We ran HSE06+D3(BJ) on TaTi2S2Se4 [#156] and found that its density of states within about 0.2 eV of the Fermi level is 0.200 states/eV per atom. We ran DFT-r2SCAN on LaAl2 [P63/mmc] and found that its field gradient Vzz (La) is 3.27 ×10²¹ V/m², its field gradient's asymmetry (La) is 0.00, its quadrupole coupling size (La) is 16.3 MHz and its highest NQR line (La) is 3.49 MHz. We ran r2SCAN+rVV10 on Ba2NiPdSb2 [#187] and found that its shear modulus is 24.8 GPa, its Young's modulus is 65.1 GPa, its Poisson ratio is 0.31, its density is 6.56 g/cm³, its hydrostatic bulk modulus is 56.1 GPa and its universal anisotropy index is 0.27. We ran PET-MAD, Reuss's bound at 300 K, on a structure that the potential relaxed and DFT didn't on gamma-copper monoiodide and found that its bulk modulus is 43 GPa. Experimentally, CuI (F-43m) has a bulk modulus of 36.6 GPa (powder, high-pressure neutron diffraction). We ran DFT-r2SCAN on a neutral vacant Pd site in full-Heusler ScPd2Sn (Pd-rich) and found that its unrelaxed formation energy is 1.12 eV and its change of net moment is 0.0 μB. We ran r2SCAN+SOC on cadmium aluminum selenide [#227] and found that its valence spin splitting is 0.00 meV, its valence spin splitting coefficient α is 0.00 eV Å, its conduction spin splitting is 0.00 meV and its conduction spin splitting coefficient α is 0.00 eV Å. We ran DFT-HSE06 on NaAlVCl6 [#163] and found that its calculated least direct gap is 4.31 eV. We ran DFT-r2SCAN on SrY2RhO6 [#14] and found that its field gradient Vzz (Rh) is -19.5 ×10²¹ V/m² and its field gradient's asymmetry (Rh) is 0.50. We ran DFT-HSE06 on a chemically disordered alloy of Cd0.893Mg0.107SiAs2 [#122] and found that its calculated band gap is 1.53 eV. We ran r2SCAN+rVV10 on Ba6P2NF3 [C2/m] and found that its mean Bader basin volume (Ba) is 28.9 Å³, its mean Bader basin volume (P) is 41.7 Å³, its mean Bader basin volume (N) is 21.4 Å³ and its mean Bader basin volume (F) is 18.1 Å³. When K2Tl2MnCl6 [C2/m] is calculated with DFT-HSE06, the calculated least direct gap is 4.43 eV and the calculated band gap with spin-orbit coupling is 4.12 eV. When ScVPt2Sn2 [#31] is calculated with DFT-HSE06, the electronic permittivity is 32.4, the refractive index is 5.69, the birefringence is 0.499, the reflectance below the gap is 0.492 and the electronic polarisability is 26.5 Å³ per formula unit.